Computed values

At the HSE06 level, VCr2 (Fd-3m, No. 227) shows an atomic volume of 12 A^3/atom.
At the r2SCAN level, TiRhAs (F-43m, No. 216) shows a bulk modulus of 171 GPa.
At the r2SCAN level, RhPSe (Pbca, No. 61) shows an E_above_hull of 5 meV atom⁻¹, an E_coh per atom of 4.54 eV/atom and a ρ_calc of 7.00 g/cm³. Experiment gives RhPSe (pyrite-type derivative) a density of 7.26 g/cm³ (298 K, ordered, X-ray density).
According to N12, Zn4SSeTe2 (Cm, No. 8) has a formation energy from the elements of -0.5 eV/atom.
At the r2SCAN+rVV10 level, a 2D slab of GeSiS3 (P2_1/c, No. 14) (1L nanosheet) shows a cleavage energy E_cl of 0.3 J/m2.
According to HSE06, AgNpZrS4 (Imma) has a calculated E_g (direct) of 0.49 eV.
According to r2SCAN+rVV10, Mg4MnTe5 (I-4) (remark: the magnetic order is undecided) has a maximum local moment m_max of 4.42 μ_B, a magnetization of 0.18 T and an energy gain of the FM state over the most stable alternative spin configuration of -1 meV per magnetic atom.
At the r2SCAN+rVV10 level, NpI2Cl3 (Imm2, No. 44) shows an electron effective mass along c of 5.8 m_0, an electron effective mass along [010] of 13 m_0 and a m_e* along a of 27 m_0.
At the r2SCAN level, TaCoRuIn (F-43m, No. 216) shows a Ta-5d N(E_F) per eV per Ta atom of 0.43, a Co-3d N(E_F) per eV per Co atom of 0.35, a Ru-4d N(E_F) per eV per Ru atom of 0.40, an In-5s N(E_F) per eV per In atom of 0.012 and an In-5p N(E_F) per eV per In atom of 0.20.
At the PBEsol level, trirutile-type MgBi2O6 (uniaxial strain ∥ [001]: +1%) (remark: without LO-TO splitting) shows a highest phonon wavenumber at q = 0 (without LO–TO splitting) of 640 cm-1.
According to r2SCAN+rVV10, C3H6N2O4 (P2_1/c, No. 14) has an elastic constant C11 of 40.0 GPa, an elastic constant C12 of 7.0 GPa, an elastic constant C13 of 6.1 GPa, an elastic constant C22 of 21.2 GPa, an elastic constant C23 of 8.0 GPa and an elastic constant C33 of 35.1 GPa.
At the PBEsol level, Ta3Ru (P4/mmm, No. 123) shows a phonon-limited in-plane resistivity ρ_ab at 300 K of 6.933 uOhm cm, an e-ph resistivity at 300 K (I ∥ c) of 11.05 uOhm cm, an electron-phonon coupling constant λ of 0.215 and an electron mean free path at 300 K of 16.96 nm.
According to r2SCAN+rVV10, Hg3Nb2(SO4)F10 (Fdd2, No. 43) has a m_e* of 3.90 m_0.
At the r2SCAN+rVV10 level, matlockite-type strontium chloride fluoride (P4/nmm, No. 129) shows a formation energy from the elements of -3.7 eV/atom.
At the r2SCAN + spin-orbit coupling level, holes in Bi2Ga4O9 (Pbam) shows a (S²σ/τ)_max at T = 300 K of 20 ×10¹⁰ W/(m K² s), a (S²σ/τ)_max at T = 600 K of 23 ×10¹⁰ W/(m K² s) and a (S²σ/τ)_max at T = 900 K of 22 ×10¹⁰ W/(m K² s).
At the r2SCAN level, amorphous Si0.5Zr0.5O1.22N0.52 on GaN (remark: a learned potential made the glass) shows an insulator density of 3.912 g/cm³ and a gate dielectric optical permittivity ε_opt of 3.937.
According to r2SCAN, Mg6Se5S (C2/m, No. 12) (300 K) has a κ_lat (a axis) of 5.3 W/mK, a lattice thermal conductivity along the b axis of 4.1 W/mK and a lattice thermal conductivity along the c axis of 5.1 W/mK.
At the rVV10 level, a sheet of TeAsCl (P63mc) (1 layer) (remark: doubtful) shows a surface EA of 5.6 eV.
According to HSE06+D3, wurtzite magnesium telluride (P6_3mc, No. 186) has a formation energy from the elements of -1.0 eV/atom. As measured, it has a formation enthalpy of -208 kJ/mol (powder, tabulated experimental enthalpy).
At the r2SCAN+rVV10 level, CsKSiTeS2 (C2/m, No. 12) shows an electric field gradient V_zz at Cs of 2.79 ×10²¹ V/m², an EFG asymmetry (Cs) of 0.16, an absolute value of the nuclear quadrupole coupling constant of cesium of 0.231 MHz, a highest NQR transition frequency for Cs of 0.049 MHz, an electric field gradient V_zz at K of 1.38 ×10²¹ V/m² and an EFG asymmetry (K) of 0.55.
At the r2SCAN level, Y2Os5P2 (P4/mmm) (remark: the magnetic order is undecided) shows a maximum local moment m_max of 0.56 μ_B, a magnetization of 0.08 T, an unsigned degree of spin polarisation at E_F of 11 % and an energy gain of the FM state over the most stable alternative spin configuration of 1 meV per magnetic atom.
At the r2SCAN level, Li3AlAs2 (Ibam) shows an electron DOS effective mass of 0.95 m_0, a conduction band effective density of states N_c at 300 K of 2.3e+19 per cm³, an energy separation to the next conduction band of 0.15 eV, a hole effective mass m_p* of 0.54 m_0, a density-of-states mass m_d* for holes of 0.87 m_0 and an effective density of states for holes at T = 300 K of 2e+19 per cm³.
According to r2SCAN, CaBO2(OH) (P2_1/c, No. 14) has an absolute value of the nuclear quadrupole coupling constant of hydrogen of 0.161 MHz, a highest NQR transition frequency for H of 0.126 MHz, an electric field gradient V_zz at B of 2.66 ×10²¹ V/m², an EFG asymmetry (B) of 0.35, an absolute value of the nuclear quadrupole coupling constant of boron of 2.61 MHz and a highest NQR transition frequency for B of 1.33 MHz.
According to r2SCAN+U, Ba3Cu3Sc4O12 (I4/mcm, No. 140) has a magnetization M of 0.1 μ_B/atom.